InNa2O4Tl [No. 10] by DFT (r2SCAN) → E_form -1.54 eV per atom
Ta4MoIr5 [P4/mmm] by DFT (r2SCAN) → R at λ = 450 nm 58 %, R at λ = 550 nm 53 %, R at λ = 633 nm 48 %, R at λ = 650 nm 47 %
ZrFeSi [Pnma], (100) surface, ending in Zr over Fe by DFT (r2SCAN) → isotropic surface stress f (tensile positive) 1.0 N/m
C20H20N4O18Tb2 [No. 2] by r2SCAN+rVV10 → NV (300 K) 7.3e+20 per cm³, energy separation between the two highest valence bands 0.12 eV
AgGeInTe4 [No. 82], Pr-for-Ag substitution by r2SCAN+rVV10 with HSE06 band edges (remark: further charges may be stable) → number of unpaired electrons outside 4f shells in charge state +2 0.00, number of unpaired electrons outside 4f shells in charge state +1 1
Ga2MgTe4 [No. 39] by hybrid DFT (HSE06) (remark: doubtful: it includes the strain energy of another functional's geometry) → total-energy difference E − E(ordered I-42m) -12.53 meV atom⁻¹
AlFe2Ti [No. 123] by vdW-DF2 → density of states N(E) averaged over approximately EF ± 0.2 eV 1.272 states/eV per atom, Fermi velocity averaged over the Fermi surface 1.855 10⁵ m/s, spin polarization near the Fermi level -28.02 %, maximum atom-resolved spin moment 0.191 μB
AgGaMgSe3 [No. 8] by DFT (r2SCAN) → E_form -0.82 eV per atom
CsNiO2 [No. 15] by DFT (r2SCAN) → bulk modulus K 31 GPa
P4/mmm FePt(101) on top of Pm-3m TmMg(111) by r2SCAN+rVV10 → interface separation energy 3.23 J/m², minimum interfacial distance 2.68 Å, work function of FePt minus that of TmMg 1.91 eV
Al2BaTe4 [No. 97] by r2SCAN+rVV10 → bulk modulus K 27 GPa
Ba3Ta4MoO15 [P4/mbm] by r2SCAN+U → E_form -3.21 eV per atom
AuGaTi [No. 194] by DFT (r2SCAN) → net magnetization 0.00 Bohr magnetons per atom
LaRh [Cmcm] by DFT (r2SCAN) → resistivity temperature coefficient α at room temperature 0.34 % per K, specific electrical resistance at 77 K 6.3 μΩ·cm, ρ_wire (8 nm, 300 K, best of three axes) 38 μΩ·cm, current-weighted MFP at room temperature 11 nm, Drude relaxation time at room temperature 18 fs, κe (Wiedemann–Franz, 300 K) 25 W/m-K
Cr2NpO8Pa [No. 5] by r2SCAN+U → Np-projected spin moment magnitude from a calculation with spin-orbit coupling 2.42 μB, total spin magnetic moment with spin-orbit coupling 7.86 μB per formula unit
Ag2BeSiTe4 [No. 82] by DFT (r2SCAN) → net magnetization 0.00 Bohr magnetons per atom
Ga2Sc2Sn [No. 127] by DFT (r2SCAN) → calculated band gap with SOC 0.00 eV
Ca4I2Te3 [No. 12] by r2SCAN+rVV10 → cell volume per atom 35.4 A^3/atom
Na2LaBiSe4 [P2/m] by hybrid DFT (HSE06) → calculated smallest direct gap 2.47 eV, calculated band gap with SOC 1.71 eV, calculated minimum vertical band gap in the presence of SOC 2.00 eV
chalcopyrite AgInS2 [I-42d] by DFT-PBEsol → cell volume per atom 23.8 A^3/atom; vs experiment: volume 24.16 Å³/atom (diffraction)
1:2 ordered perovskite barium magnesium tantalate by revPBE+D3 → static εr 30.5; vs experiment: static permittivity 24 (ceramic, at 10 GHz)
CaFeNiSi2 [No. 22] by SevenNet-0 (machine-learned potential) → bulk modulus K 104 GPa
CuHf2Rh [No. 123] by hybrid DFT (HSE06) → calculated energy band gap 0.00 eV
Fm-3m Au(111) on top of I-4 ZnAl2Se4(001) by r2SCAN+rVV10 → minimum interfacial distance 2.44 Å, interface dipole potential step ΔV -0.732 eV